DFT results

ordered Cs0.5Rb0.5LiHgS2 (Cmm2) by HSE06 (remark: doubtful) → hole eff. mass (directional harmonic avg.) 1.132 m_0
BeZn3Se4 (I-42m), interstitial Se (Se_i) by r²SCAN with HSE06 band edges → unpaired-electron count n_unp at a net charge of +2 0.00, unpaired-electron count n_unp at a net charge of +1 1, unpaired-electron count n_unp at a net charge of 0 0.00, unpaired-electron count n_unp at a net charge of -2 0.00
CdI2-type magnesium iodide by r²SCAN+rVV10 → distance to the convex hull 0.0 meV/atom, E_coh per atom 2.80 eV per atom, density 4.49 g/cm³, spin-orbit-corrected formation energy per atom -1.204 eV per atom [expt.: cohesive energy 2.52 eV per atom (heats of formation), density 4.43 g/cm³ (observed density), formation enthalpy -84.8 kcal/mol]
hexagonal niobium nitride (10-10)/zinc silicate (11-20) junction by r²SCAN+rVV10 → minimum distance across the interface d_min 2.02 Å, interface dipole -0.01 eV
Pt5WV4 (P4/mmm) by r2SCAN → worst-axis resistivity scaling figure of merit ρ0 × λ 22.5 ×10⁻¹⁶ Ω m²
SmAuGa (Pnma) by anisotropic Eliashberg theory in r²SCAN → Tc (anisotropic Eliashberg, r2SCAN) 1.2 K
CaCO3 (calcium carbonate) (Cmcm) by r2SCAN → total magnetic moment per atom 0.00 Bohr magnetons per atom
PbZrO3 (PZO) (Amm2) by r²SCANh (remark: without LO-TO splitting) → highest-frequency Γ mode without LO–TO splitting 563 cm^-1
V2Cr2Al (R-3m) by r2SCAN → principal component of the electric field gradient at the vanadium site 0.71 ×10²¹ V/m², η of the EFG at V 0.00, V quadrupolar coupling magnitude 0.893 MHz, highest-frequency V NQR line 0.191 MHz, principal component of the electric field gradient at the chromium site 0.59 ×10²¹ V/m², η of the EFG at Cr 0.00
KCsGeSeS2 (C2/m) by HSE06 → calculated electronic band gap 2.94 eV
Li2TeO4 (lithium tellurate) (P4122) by r²SCAN shifted to the HSE06 gap → optical absorption edge at 1 μm⁻¹ (direct transitions only) 4.74 eV, calculated offset of the absorption onset above the band gap 0.31 eV, optical absorption edge at 10 μm⁻¹ (direct transitions only) 5.17 eV, direct optical absorption coefficient α at λ = 589 nm 0.00 per μm, theoretical maximum power conversion efficiency of a 0.5 μm thick solar cell from direct absorption 0.0 %
C2H6Zn (P21/c), P = 3 GPa by r²SCAN+D3(BJ) (remark: doubtful) → electron effective mass m* 1.51 m_0
Rh3EuC (Pm-3m) by r2SCAN → CIELAB lightness L* 79, CIELAB red-green coordinate a* -4, color parameter b* 4, chroma (C*ab) 6
LiNb3O8 (lithium triniobate) (Cm), Pb dopant on a Li site (PbLi), substituted fraction x = 1/4 by LDA (remark: doubtful: it includes the strain energy of another functional's geometry) → substitutional energy 3.00 eV
In2Li2SiS6 (Cc) by r2SCAN → cohesive energy per atom 3.79 eV per atom
Nb3TeI7 (P3m1), negative charge carriers (e⁻) by r²SCAN with spin–orbit coupling (remark: The undoped crystal's own electrons and holes change the coefficient by 10 μV/K or more up to 10¹⁸ per cm³ at 600 K and up to 10¹⁹ at 900 K, and the second set's often at heavier doping and lower temperature too. Those values hang on the gap, and on giving electrons and holes the same relaxation time. r2SCAN usually makes a gap too narrow. HSE06 gives these bands a gap of 1.08 eV) → maximum power factor per unit relaxation time (PF/τ) at 300 K 6.2 ×10¹⁰ W/(m K² s), maximum power factor per unit relaxation time (PF/τ) at 600 K 12 ×10¹⁰ W/(m K² s), maximum power factor per unit relaxation time (PF/τ) at 900 K 13 ×10¹⁰ W/(m K² s)
HgCu2SiSeS3 (Cm) by r²SCAN with spin–orbit coupling (remark: The undoped crystal's own electrons and holes change the coefficient by 10 μV/K or more up to 10¹⁸ per cm³ at 600 K and up to 10¹⁹ at 900 K, and the second set's often at heavier doping and lower temperature too. Those values, of which some even have their sign reversed, hang on the gap, and on giving electrons and holes the same relaxation time. r2SCAN usually makes a gap too narrow. HSE06 gives these bands a gap of 1.39 eV) → relaxation-time-normalized electrical conductivity of the undoped crystal at 300 K 2.2e-05 ×10¹⁸ per Ω m s, relaxation-time-normalized electrical conductivity of the undoped crystal at 600 K 0.022 ×10¹⁸ per Ω m s, relaxation-time-normalized electrical conductivity of the undoped crystal at 900 K 0.28 ×10¹⁸ per Ω m s
La3B2N4 (Immm) by r2SCAN → Im ε_inter at ħω = 0.5 eV 12, Im ε_inter at ħω = 0.75 eV 5.0, Im ε_inter at ħω = 1 eV 5.3, Im ε_inter at ħω = 1.25 eV 3.0, Im ε_inter at ħω = 1.5 eV 2.4, Im ε_inter at ħω = 2 eV 3.1
InTiHfN (P-3m1), neutral Ti-on-In antisite defect (TiIn), 32-atom supercell by N12 → mean density of states in a window of roughly ±0.4 eV centred on EF 0.560 states/eV per atom
Ti2RhNa3S6 (C2/m) by r2SCAN → on-site magnetic moment m_Rh 0.13 μ_B, on-site magnetic moment m_Ti 0.72 μ_B
4H-silicon carbide (P63mc), Sn dopant on a C site (SnC), 2b position, (x, y, z) = (1/3, 2/3, 0.44), growth chemical potentials giving the defect its lowest E_form by r²SCAN with HSE06 band edges → defect formation energy at the valence band maximum (q = +4) 6.16 eV, defect formation energy at the valence band maximum (q = +3) 5.93 eV, defect formation energy at the valence band maximum (q = +2) 6.21 eV, defect formation energy at the valence band maximum (q = +1) 6.79 eV, defect formation energy at the valence band maximum (q = 0) 7.91 eV, defect formation energy at the valence band maximum (q = -1) 11.43 eV
P4/nmm BaHBr(001) on Pm-3m BaSnO3(100) by r²SCAN+rVV10 → W_sep 0.408 J/m2, minimum distance across the interface d_min 2.86 Å, interface dipole 0.172 eV
Cs2ZrB2O6 (R-3m) by r²SCAN+rVV10 → distance to the convex hull 0.0 meV/atom, E_coh per atom 6.23 eV per atom, density 4.67 g/cm³
ZnAgYCa (P4mm) by r2SCAN → average QTAIM charge of Ca 1.32 e, average QTAIM charge of Y 1.52 e, average QTAIM charge of Ag -1.46 e, average QTAIM charge of Zn -1.38 e
Zr2MoN3 (C2/m) by MACE-MPA-0 (machine-learned potential) → bulk modulus K 230 GPa
SrCsAsO3 (P213), temperature: 300 by HSE06 → maximum directional lattice thermal conductivity κ_lat at T = 300 K (BTE with HSE06 force constants) 0.62 W m⁻¹ K⁻¹, average isotopically pure lattice thermal conductivity at 300 K (BTE, HSE06) 0.62 W m⁻¹ K⁻¹, 4-phonon scattering normalised by total scattering for heat-transporting modes at 300 K (phonon Boltzmann equation, HSE06 hybrid DFT) 15.9 %, thermal-conductivity-weighted median phonon mean free path at 300 K from HSE06 BTE calculations 15.7 nm, 300 K lattice thermal conductivity (LTC) along a from the Peierls–Boltzmann equation using HSE06 0.62 W m⁻¹ K⁻¹, κph,b (300 K, HSE06 BTE) 0.62 W m⁻¹ K⁻¹
CaK2IBr3 (Cm) by r2SCAN → density 3.271 g/cm³, ⟨dNN⟩ 3.056 Å, unit-cell parameter a 13.84 Å, unit-cell edge length b 4.346 Å, c 9.359 Å, conventional unit cell angle β 119.0 deg
zinc-blende ZnS by Stillinger-Weber (force field) → mean atomic volume 19.7 Å³/atom [expt.: volume 19.09 Å³/atom (diffraction)]
Li2SnO3 (lithium stannate) (Cmmm), ε = +2.4% along [100], all other strain components zero by rigid-ion Morse (force field) → softest optical mode frequency at q = 0 (negative if unstable) 185.3 cm^-1
Hg2LuGd (P4/mmm) by r2SCAN → enthalpy of formation -0.54 eV per atom
Rh6MnTi (P4/mmm) by r2SCAN (remark: metallic, and in good metals electrons carry most of the heat) → bulk-to-shear modulus ratio 1.87, longitudinal wave velocity 6.09 km s⁻¹, S-wave velocity VS 3.40 km s⁻¹, average elastic wave velocity vm 3.79 km s⁻¹, Debye characteristic temperature 469 K, lower limit of lattice thermal conductivity 1.2 W m⁻¹ K⁻¹
Be3ZnSe4 (P-43m) by r2SCAN → bulk modulus K 76 GPa